DFT results

At the r2SCAN with spin–orbit coupling level, monoclinic CsNaZnS2 (C2/c) shows a spin splitting of the valence band of 0.00 meV, a valence-band linear Rashba/Dresselhaus spin-splitting coefficient of 0.00 eV Å, a spin-orbit-induced spin splitting in the conduction band of 0.00 meV and a CB spin-splitting coefficient α of 0.00 eV Å.
At the DFT-LDA level, tetragonal HfRuGa5 (P4/mmm) shows a mean density of states in a window of roughly ±0.4 eV centred on E_F of 0.361 states/eV per atom.
At the r2SCAN meta-GGA level, Mg2MnN2 (C2/m) shows a principal EFG component V_zz at the Mn site of -12.8 ×10²¹ V/m², an EFG asymmetry parameter η at the Mn site of 0.41, an absolute value of the nuclear quadrupole coupling constant of manganese of 102 MHz and a highest pure quadrupole resonance frequency of manganese of 29.7 MHz.
According to r2SCAN+rVV10, rhombohedral RbLuSe2(10-14) with a tetragonal titanium trialuminide (112) overlayer (remark: this method failed a lab check: work of separation) has a work of separation of 0.67 J m-2.
At the r2SCAN+rVV10 level, a neutral Ni vacancy (site 2 of 5) in Ni8Ge3Si (Imm2) (36-atom cell, from the pure elements) shows an E_form of 0.4 eV.
According to r2SCAN meta-GGA, monoclinic La2CoPN (P21/m) has a principal EFG component V_zz at the N site of -0.58 ×10²¹ V/m², an EFG asymmetry parameter η at the N site of 0.42, an absolute value of the nuclear quadrupole coupling constant of nitrogen of 0.285 MHz and a highest pure quadrupole resonance frequency of nitrogen of 0.243 MHz.
According to r2SCAN meta-GGA, cubic MgHfNiIr (F-43m) has a plasma energy ħω_p of 5.59 eV, an rms electron group velocity at E_F of 6.04 ×10⁵ m/s and a ρ·λ of 9.88 ×10⁻¹⁶ Ω m².
At the r2SCAN+rVV10 level, the (111) surface of galena (PbS) (Fm-3m) (ending in half a plane of Pb over S) shows a surface energy of 0.6 J m-2.
According to r2SCAN meta-GGA, scheelite-type RbOsO4 has a maximum local magnetic moment of 0.30 μ_B, a magnetisation μ_0M of 0.00 T and a magnetic energy difference ΔE = E_other − E_FM (lowest-energy other order) of -8 meV per magnetic atom.
According to r2SCAN+U, low-temperature 2H-barium manganese trioxide has a maximum spin moment within an atomic sphere of 2.54 μ_B, a mean spin-splitting energy over the uppermost 1 eV of the occupied bands of 0.005 eV, an average spin splitting in the lowest 1 eV of unoccupied states of 0.005 eV and an energy difference E_non-AM − E_AM between the most stable non-altermagnetic and altermagnetic orders of 0.1 meV per magnetic atom. Experiment gives it an ordered moment of 1.31 μB (for Mn, at 1.7 K, by neutron diffraction, on a powder).
At the r2SCAN+rVV10 level, orthorhombic ditungsten carbide (010) with a cubic ruthenium aluminide (110) overlayer shows a work of separation of 4.81 J m-2, a shortest interatomic distance across the interface of 2.04 Å and an interfacial contact potential of 0.11 eV.
At the r2SCAN shifted to the HSE06 gap level, orthorhombic ZnTa2O6 (zinc tantalate) (Imm2) shows a direct absorption edge (α = 1 μm⁻¹) of 4.82 eV, a calculated blueshift of the absorption onset from the bandgap of 0.36 eV, a direct absorption edge (α = 10 μm⁻¹) of 5.07 eV, a direct-transition absorption coefficient α(589 nm) of 0.00 per μm and an ideal PCE at 0.5 μm absorber thickness (direct transitions only) of 0.0 %.